cubic BaF2 in Fm-3m, -1.2% uniaxial strain along [001] | PET-OMat-S+D3(BJ) (machine-learned potential) | atomic volume 20.2 Å^3/atom [experiment: unstrained BaF2 (Fm-3m): volume 19.86 Å³/atom (diffraction)]
rhombohedral Y$_4$SrBa$_2$O$_9$ in R3, rhombohedral | r2SCAN meta-GGA | atomic volume 16.7 Å^3/atom
orthorhombic iodine (I) in Cmcm, orthorhombic | r²SCAN+rVV10 | atomic volume 41.5 Å^3/atom [experiment: I (Cmce): volume 41.15 Å³/atom (100 K, diffraction)]
tetragonal ordered Na$_{2.5}$Li$_{0.5}$Sn in I$\bar{4}$2d, tetragonal | r2SCAN meta-GGA | atomic volume 25.9 Å^3/atom
trigonal cesium aluminum molybdate (CsAlMo$_2$O$_8$) in P$\bar{3}$m1, trigonal | HSE06 hybrid DFT | atomic volume 18.6 Å^3/atom [experiment: volume 17.87 Å³/atom (diffraction)]
Mg2NiO3 in Immm | r²SCAN+U | atomic volume 9.2 Å^3/atom
AlCaLiAs2 in P3m1, no. 156 | r2SCAN meta-GGA | atomic volume 21.1 Å^3/atom
monoclinic Th$_7$B$_2$C$_3$ in P2/m, monoclinic | r2SCAN meta-GGA | atomic volume 21.9 Å^3/atom
monoclinic V$_2$Bi$_4$O$_{11}$ in Cm, monoclinic | r2SCAN meta-GGA | atomic volume 14.2 Å^3/atom
cubic cesium (Cs) in Im$\bar{3}$m, cubic | PBE+D3(BJ) | atomic volume 110.0 Å^3/atom [experiment: volume 110.45 Å³/atom (5 K, diffraction)]
tetragonal MgCaS$_2$ in P4/mmm, tetragonal | GGA-PBEsol | atomic volume 20.1 Å^3/atom
hexagonal Ga$_2$Y in P6/mmm, hexagonal | r2SCAN meta-GGA | atomic volume 20.8 Å^3/atom [experiment: volume 21.05 Å³/atom (diffraction)]
trigonal Zn$_2$SrSb$_2$ in P$\bar{3}$m1, trigonal | GGA-PBEsol | atomic volume 26.5 Å^3/atom [experiment: volume 27.06 Å³/atom (diffraction)]
rhombohedral CrRbH$_2$O in R$\bar{3}$m, rhombohedral | r2SCAN meta-GGA | atomic volume 13.3 Å^3/atom
hexagonal MoNbN$_2$ in P6$_3$/mmc, hexagonal | PET-OMat-S (machine-learned potential) | atomic volume 10.6 Å^3/atom
tetragonal FeTc$_3$Nb$_2$ in P4/mmm, tetragonal | r2SCAN meta-GGA | atomic volume 15.2 Å^3/atom